Simulation summary

[r2SCAN] SrAl₁₂ (I4/mmm): bulk modulus = 74 GPa
[r2SCAN+rVV10] KLaSe₂ (P6₃/mmc): formation energy = -2.09 eV per atom
[HSE06] C2H7NS (Cc): computed band gap = 4.86 eV
[r2SCAN+rVV10] Ca4YSe5 (I4/m): elastic constant (C16) = 15.4 GPa
[optB86b-vdW] IrSnSe₄ (C2/m), (100)-plane biaxial strain: +0.8%: density of states within about 0.2 eV of the Fermi level = 0.651 states/eV per atom
[r2SCAN] Mg₆Rh₅Pd (Cmmm): mean Bader basin volume (Mg) = 5.2 Å³, mean Bader basin volume (Rh) = 24.7 Å³, mean Bader basin volume (Pd) = 23.9 Å³
[r2SCAN] perovskite-type YRh3B (Pm-3m), (221) surface: work function = 4.11 eV
[r2SCAN+rVV10] Fe(110) coating on SnO2-terminated cubic perovskite-structured BaSnO₃(001) (remark: this method failed a lab check: a work of adhesion's change between two substrates): work of separation = 2.26 J/m², work of adhesion (at most twice the metal's surface energy) = 2.26 J/m², contact angle = 102 degrees
[HSE06] pyrochlore yttrium iridate: computed band gap = 0.00 eV [lab value: band gap = 0.4 eV (optical conductivity at low temperature)]
[PBEsol+DMFT] Ta₂V (I4/mmm): largest lasting moment of a d shell in the paramagnet = 0.429 μB, largest instantaneous moment of a d shell = 1.880 μB, mass enhancement of the quasiparticles = 1.202
[r2SCAN+U shifted to the HSE06 gap] Mg₃Fe₄V₆O₂₄ (P1̄): onset of direct absorption at 1 per μm = 3.71 eV, computed onset above band gap = 0.02 eV, onset of direct absorption at 10 per μm = 3.95 eV, direct absorption at 589 nm = 0.00 per μm, efficiency of an ideal solar cell 0.5 μm thick by direct absorption = 0.5 %
[r2SCAN] TiV₂Sn (Ama2): density = 6.73 g/cm³